Calculated properties

AgGaSeS (I2₁2₁2₁, #24)
functional: r2SCAN
mass density at 300 K: 5.15 g/cm³
static bulk modulus B_0: 61 GPa
K(T = 0 K): 60 GPa
K(T = 300 K): 59 GPa
heat capacity C_p at 300 K: 93.6 J/(mol K)
specific heat capacity at 300 K: 0.324 kJ/(kg K)

α-aluminium trifluoride (AlF3)
functional: r2SCAN
mass density at 300 K: 3.17 g/cm³
static bulk modulus B_0: 38 GPa
K(T = 0 K): 36 GPa
K(T = 300 K): 35 GPa
heat capacity C_p at 300 K: 75.2 J/(mol K)
specific heat capacity at 300 K: 0.895 kJ/(kg K)
measured: density 3.197 g/cm³ (293 K), bulk modulus 53.06 GPa (powder, 295 K, diamond-anvil X-ray diffraction), heat capacity 75.1 J/(mol K) (298 K)

orthorhombic SrCuO₂
functional: r2SCAN
mass density at 300 K: 5.26 g/cm³
static bulk modulus B_0: 92 GPa
K(T = 0 K): 89 GPa
K(T = 300 K): 87 GPa
heat capacity C_p at 300 K: 85.2 J/(mol K)
specific heat capacity at 300 K: 0.466 kJ/(kg K)
measured: density 5.32 g/cm³ (single crystal, X-ray density)

zinc selenite (ZnSeO3) (Pbca, #61)
functional: r2SCAN
mass density at 300 K: 4.66 g/cm³
static bulk modulus B_0: 46 GPa
K(T = 0 K): 44 GPa
K(T = 300 K): 42 GPa
heat capacity C_p at 300 K: 97.0 J/(mol K)
specific heat capacity at 300 K: 0.503 kJ/(kg K)
measured: ZnSeO3 (α): density 3.94 g/cm³

sillenite Bi₁₂GeO₂₀
functional: r2SCAN
mass density at 300 K: 8.95 g/cm³
static bulk modulus B_0: 63 GPa
K(T = 0 K): 61 GPa
K(T = 300 K): 58 GPa
heat capacity C_p at 300 K: 703 J/(mol K)
specific heat capacity at 300 K: 0.242 kJ/(kg K)
measured: density 9230 kg/m³ (cubic, single crystal), bulk modulus 63 GPa (powder, synchrotron X-ray diffraction under pressure)